DFT results

Crystal  Space group  Case  Method  Result  expt.
F-43m CuBr(100) on I-42d MgGeP2(001)  -  -  r²SCAN+rVV10  closest approach of atoms across the junction 2.16 Å  -
monoclinic MgH6S4O16  P21/c, no. 14  -  r²SCAN+rVV10  n(H 1s) per atom summed over filled states 0.4; centre of gravity of the occupied H 1s states with respect to the top of the valence band -8.29 eV; n(S 3p) per atom summed over filled states 1.3; centre of gravity of the occupied S 3p states with respect to the top of the valence band -6.27 eV; n(O 2p) per atom summed over filled states 4.9; centre of gravity of the occupied O 2p states with respect to the top of the valence band -2.90 eV  -
trigonal Pd2MgSrSi2  P-3m1, no. 164  -  r²SCAN  λ at the reflectance dip 410 nm; reflectance at the dip minimum 27 %  -
rhombohedral InAg3Y4  R-3m, no. 166  -  r²SCAN  n(In 5p) per atom summed over filled states 2.7; barycentre of the filled part of the In 5p band referenced to the Fermi energy -1.91 eV  -
Mn2F5  C2/c  -  r²SCAN+U  maximum spin moment within an atomic sphere 3.80 μB; min E(other magnetic orders) − min E(altermagnetic orders) -193 meV per magnetic atom  -
orthorhombic In2Ba7P2  Cmmm, no. 65  -  r²SCAN  saturation magnetic polarisation J_s 0.070 T; spin polarization at the Fermi level 48 %  -
monoclinic bismuth disulfide  P21, no. 4  -  r²SCAN+rVV10  energy above the convex hull 22 meV per atom; cohesion energy 3.26 eV per atom; density ρ 6.31 g/cm^3; ΔE_f with SOC -0.256 eV per atom  -
orthorhombic InCuTeS  I212121, no. 24  (0 1 1) facet, Cu termination above S, from the bulk band edges  HSE  surface electron affinity χ 4.57 eV  -
LiY4ZnAl2  R-3m  -  r²SCAN  yttrium 4d density of states at the Fermi energy per eV per yttrium atom 1.26; zinc 3d density of states at the Fermi energy per eV per zinc atom 0.017; aluminum 3p density of states at the Fermi energy per eV per aluminum atom 0.13  -
WSi2 on GaSb(110)  -  -  r²SCAN  interface energy 1.89 J/m^2  -
AgIrTe4  P2/m  -  r²SCAN+rVV10  mean Bader basin volume V_Bader of Ag 20.5 Å³; mean Bader basin volume V_Bader of Ir 20.4 Å³; mean Bader basin volume V_Bader of Te 29.4 Å³  -
Ta6WC7  C2/m  -  r²SCAN  heat of formation -0.60 eV per atom  -
hexagonal Al4SiC4  -  P_i defect  the study of a defect (r²SCAN, against HSE06's band edges)  E_form (mid-gap Fermi level, growth conditions favoring the defect) 5.50 eV; energy to form the interstitial from its elemental reservoir at a mid-gap Fermi level 4.40 eV  -
trigonal SnGa2F8  P-3m1, no. 164  -  r²SCAN  m_e* in the ab plane 2.0 m_e; electron effective mass m_e* along the c direction 0.50 m_e  -
monoclinic Hg2SnTl2Te4  C2/m, no. 12  -  GGA-PBEsol  minimum optical phonon frequency ω_min at the Γ point (imaginary modes negative) 23.59 cm^-1  -
Mn2TiO4  P4322  -  HSE  max abs(m) in Mn atomic spheres 4.20 μB  ordered moment 4.8 μB (α, for Mn, Mn II and Mn III sites, neutron diffraction)
orthorhombic BiAgRb2  Cmcm, no. 63  -  HSE  calculated minimum direct band gap 1.250 eV  -
orthorhombic PtSeO4  Cmcm, no. 63  at 5 GPa  r²SCAN  m_e* 0.52 m_e  -
tetragonal AlPd5Hf  P4/mmm, no. 123  -  r²SCAN  Fermi-level density of states 0.17 per eV per atom  -
tetragonal VLaSrO4  I4mm, no. 107  -  r²SCAN+U and HSE06  strongest infrared line wavenumber 323 cm^-1; intensity of the strongest infrared line 1962 km/mol; total IR intensity 6838 km/mol; wavenumber of the highest-lying longitudinal polar phonon 751 cm^-1  -
triclinic ReInSr2N4  P-1, no. 2  -  r²SCAN  n(In 5s) per atom summed over filled states 1.5; centre of gravity of the occupied In 5s states with respect to the top of the valence band -3.43 eV; n(In 5p) per atom summed over filled states 1.2; centre of gravity of the occupied In 5p states with respect to the top of the valence band -2.53 eV; n(Re 5d) per atom summed over filled states 4.3; centre of gravity of the occupied Re 5d states with respect to the top of the valence band -4.88 eV  -
orthorhombic AlZn2PdSr  Imm2, no. 44  -  r²SCAN  n(Pd 4d) per atom summed over filled states 9.5; barycentre of the filled part of the Pd 4d band referenced to the Fermi energy -3.35 eV; n(Zn 3d) per atom summed over filled states 10; barycentre of the filled part of the Zn 3d band referenced to the Fermi energy -7.43 eV; n(Al 3p) per atom summed over filled states 2.9; barycentre of the filled part of the Al 3p band referenced to the Fermi energy -2.61 eV  -
LiFe2F6  P42/mnm  -  r²SCAN+U  average volume per atom 11.0 Å^3/atom  LiFe2F6 (P42nm): volume 11.34 Å³/atom (diffraction)
orthorhombic Al2ZnAg5  Pbam, no. 55  -  r²SCAN  silver 4d density of states at the Fermi energy per eV per silver atom 0.039; zinc 3d density of states at the Fermi energy per eV per zinc atom 0.005; aluminum 3p density of states at the Fermi energy per eV per aluminum atom 0.38  -